Simulation summary

At the r2SCAN+U+rVV10 level, CoSb2F12 (P-1) shows a Neel temperature of 1.2 K, a mean field temperature of 2.7 K, a Curie Weiss temperature of -3.6 K, a magnon bandwidth of 0.54 meV, a fastest magnon speed of 0.39 km/s and a slowest magnon speed of 0.03 km/s.
At the r2SCAN+rVV10 level, KCrP2Se5S2 (C2) shows a Neel temperature of 13 K, a mean field temperature of 22 K, a Curie Weiss temperature of -21 K, a magnon bandwidth of 5.5 meV, a fastest magnon speed of 2.8 km/s and a slowest magnon speed of 0.74 km/s.
At the DFT-r2SCAN level, Sr2Mn2O5 (Pbam) shows a Neel temperature of 375 K and a mean field temperature of 531 K. Experimentally, it has a Néel temperature of 375 K (by neutron diffraction, on a powder).
According to r2SCAN+U+rVV10, LiCaMnCl5 (C2/c) has a Neel temperature of 0.62 K, a mean field temperature of 1.1 K, a Curie Weiss temperature of -1.5 K, a magnon bandwidth of 0.13 meV, a fastest magnon speed of 0.090 km/s and a slowest magnon speed of 0.03 km/s.
At the r2SCAN+U level, CaLa2Cr2Ti2O12 (C2) shows a Neel temperature of 54 K, a mean field temperature of 71 K, a Curie Weiss temperature of -46 K, a magnon bandwidth of 21 meV, a fastest magnon speed of 8.9 km/s and a slowest magnon speed of 6.5 km/s.
According to r2SCAN+U, Ni2NbBO6 (Pnma) has a Neel temperature of 16 K, a mean field temperature of 23 K, a Curie Weiss temperature of 10 K, a magnon bandwidth of 9.8 meV and a fastest magnon speed of 1.2 km/s.
According to DFT-r2SCAN, Sr3Fe2O5Cl2 (I4/mmm) has a Neel temperature of 550 K, a mean field temperature of 1160 K, a Curie Weiss temperature of -1180 K, a magnon bandwidth of 128 meV, a fastest magnon speed of 46 km/s and a slowest magnon speed of 0.80 km/s. Experimentally, it has a Néel temperature of 590 K (by neutron diffraction, on a powder).
At the r2SCAN+U level, NaVO(PO4) (sodium vanadyl phosphate) (Pnma) shows a Neel temperature of 7.0 K, a mean field temperature of 12 K, a Curie Weiss temperature of -3.2 K, a magnon bandwidth of 8.7 meV, a fastest magnon speed of 1.7 km/s and a slowest magnon speed of 1.4 km/s.
According to r2SCAN+U+rVV10, CuSeO3 (C2/m) has a Neel temperature of 23 K, a mean field temperature of 63 K, a Curie Weiss temperature of -55 K, a magnon bandwidth of 43 meV and a fastest magnon speed of 12 km/s. In experiments on CuSeO3 (P21/c), the Néel temperature is 8 K (by magnetic susceptibility, on a single crystal).
At the r2SCAN+U level, bandylite (Cu[B(OH)4]Cl) shows a Neel temperature of 12 K, a mean field temperature of 23 K, a Curie Weiss temperature of -24 K, a magnon bandwidth of 12 meV, a fastest magnon speed of 7.6 km/s and a slowest magnon speed of 1.2 km/s.
According to r2SCAN+U, CoW(PO4)2 (P21/m) has a Neel temperature of 38 K, a mean field temperature of 65 K, a Curie Weiss temperature of -75 K, a magnon bandwidth of 19 meV, a fastest magnon speed of 4.1 km/s and a slowest magnon speed of 1.9 km/s.
According to r2SCAN+U, Cs2Rb4ZnFeO5 (Cm) has a Neel temperature of 1.4 K, a mean field temperature of 3.5 K, a Curie Weiss temperature of -3.5 K, a magnon bandwidth of 0.45 meV and a fastest magnon speed of 0.38 km/s.
According to r2SCAN+U, NaFePO4 (Pnma) has a Neel temperature of 24 K, a mean field temperature of 37 K, a Curie Weiss temperature of -53 K, a magnon bandwidth of 5.5 meV and a fastest magnon speed of 1.8 km/s. Experimentally, it has a Néel temperature of 50 K (olivine, specific heat).
At the r2SCAN+U level, Mn3(SeO3)3·H2O (P-1) shows a Neel temperature of 8.4 K, a mean field temperature of 27 K and a Curie Weiss temperature of -41 K. Experimentally, it has a Néel temperature of 15 K (roughly, by magnetic susceptibility and neutron diffraction) and a Curie-Weiss temperature of -52 K (from a fit above 100 K, by magnetic susceptibility).
According to DFT-r2SCAN, LaCuO3 (P4/mbm) (remark: With all its spins parallel, the crystal lies 68 meV per spin above this order in r2SCAN, which is far less than in the model. So its spins don't follow the model, and none of these values can be relied on) has a Neel temperature of 697 K, a mean field temperature of 912 K, a Curie Weiss temperature of -805 K, a magnon bandwidth of 533 meV and a fastest magnon speed of 200 km/s.